DFT results

formula  space group  case  method  remark  magnetic moment [Bohr magnetons per atom]  experiment
hexagonal LaSeF (lanthanum fluoride selenide)  P6₃/mmc  -  DFT (r2SCAN)  -  0.00  -
tetragonal WFe₅Al₄  P4/mmm  -  DFT (r2SCAN)  -  0.99  -
rhombohedral lanthanum chromium oxide  -  -  hybrid DFT (HSE06)  not the ground state  0.60  -
rhombohedral AcHfN₂  R3̄m  -  DFT (r2SCAN)  -  0.00  -
monoclinic Ba₂HgNpS₆  P2₁/c  -  r2SCAN+rVV10  -  0.00  -
TiV2Ga  Cmcm  -  DFT (r2SCAN)  -  0.00  -
orthorhombic Mn₁₁Ge₈  Pnma  -  DFT (r2SCAN)  -  1.72  saturation moment per atom = 0.029 μB (Mn11Cr8 type, ferromagnetic state above 150 K)
trigonal TiPdTe₄  P3̄m1  on the lattice of PtPdTe4  DFT (PBEsol)  -  0.07  -
calcite-type vanadium borate  -  -  r2SCAN+U  -  0.40  saturation moment per atom = 0.362 μB (single crystal, static magnetisation)
rhombohedral Na₂LiCrBr₆  R3  -  r2SCAN+U+rVV10  -  0.30  -
rhombohedral K₃Ce₃PuS₈  R3̄m  -  r2SCAN+rVV10  -  0.47  -
IrPt3Ni3  R-3  -  DFT (LDA)  -  0.27  -
rhombohedral NiPt₃B  R3̄m  -  DFT (r2SCAN)  -  0.00  -
BaIr2F12  P-1  -  r2SCAN+rVV10  -  0.00  -
tetragonal CoF₂ (cobalt difluoride)  P4₂/mnm  -  r2SCAN+D3  D3 may have made this false; in its own antiferromagnetic order  0.00  -
Mn3TiO8  P-1  -  r2SCAN+U  the magnetic order is undecided  0.58  -